Calculated properties

crystal, symmetry, system, theory, remark, result, experiment
RuRh2Pd, "P4/mmm, tetragonal", "gold dopant on a ruthenium site (Au_Ru), sublattice concentration 1/8", HSE06, -, density of states within about 0.4 eV of the Fermi energy 0.861 states/eV per atom, -
Ru4Rh2NiAl7, "C2/m, monoclinic", at a pressure of 6 GPa, PBEsol, -, density of states within about 0.4 eV of the Fermi energy 0.320 states/eV per atom, -
PtZnO2, "R-3m, rhombohedral", -, LDA, -, density of states within about 0.4 eV of the Fermi energy 0.623 states/eV per atom, -
In2B5N6P, R3m, on the lattice of Ga2B5N6P, PBEsol, -, density of states within about 0.4 eV of the Fermi energy 0.159 states/eV per atom, -
Ru4Rh3Co5, P3m1, "Pd substituting for Ru (site 1 of 4), 8.33% Pd", PBEsol, -, density of states within about 0.4 eV of the Fermi energy 1.197 states/eV per atom; near-E_F spin polarization -0.76 %; total magnetic moment per cell 20.69 μB; maximum local spin moment 1.728 μB, -
BaPtInGe2, I4mm, -, HISS, -, density of states within about 0.4 eV of the Fermi energy 0.263 states/eV per atom, -
Zr5Si3, "Fmmm, orthorhombic", "gallium dopant on a silicon site (Ga_Si) (9-fold site), sublattice concentration 1/12", HSE06, -, density of states within about 0.4 eV of the Fermi energy 0.710 states/eV per atom, -
In10Sn4Bi, "I4/m, tetragonal", -, BLYP, doubtful: it relaxed to a cell whose proportions differ from the given one's by over 8%, density of states within about 0.4 eV of the Fermi energy 0.480 states/eV per atom, -
Sr4Ag6AlGa, "Fmm2, orthorhombic", -, HSE06, -, density of states within about 0.4 eV of the Fermi energy 0.485 states/eV per atom, -
Ti3Cu2O, "P4132, cubic", "neutral oxygen self-interstitial (O_i), 24-atom supercell", HSE06, -, density of states within about 0.4 eV of the Fermi energy 0.604 states/eV per atom, -
L12 CrPt3, -, -, r2SCAN, -, density of states within about 0.4 eV of the Fermi energy 1.096 states/eV per atom; near-E_F spin polarization 51.27 %; maximum local spin moment 3.157 μB; m_L (most magnetic element) 0.150 μB, "ordered moment 2.88 μB (for Cr, polarized neutron diffraction)"
Ba2IrGaN, "P4/mmm, tetragonal", -, optB88-vdW, doubtful: the cell's symmetry or starting geometry may have kept it from a lower structure, density of states within about 0.4 eV of the Fermi energy 0.589 states/eV per atom, -
Ti7Cu3Al4, "P4mm, tetragonal", "tin dopant on an aluminum site (Sn_Al) (site 2 of 4), Sn doping level: 25%", HSE06, -, density of states within about 0.4 eV of the Fermi energy 0.704 states/eV per atom, -
Ti6MnCo, Pmmm, -, LDA, -, density of states within about 0.4 eV of the Fermi energy 1.309 states/eV per atom, -
Hf6CuAg5, "Cmm2, orthorhombic", -, LDA, -, density of states within about 0.4 eV of the Fermi energy 0.520 states/eV per atom, -
Ti4MoPt, P4/mmm, -, vdW-DF-C09, -, density of states within about 0.4 eV of the Fermi energy 1.244 states/eV per atom, -